DFT results

With HSE, we obtain for Cu2S3Si in Fdd2 a calculated band gap of 2.1 eV. Experimentally, Cu2S3Si (Cc) has a band gap of 2.56 eV (powder).
With r2SCAN+U, we obtain for the aluminum vanadium oxide Al2V2O7 in C2/c a calculated band gap of 0.9 eV.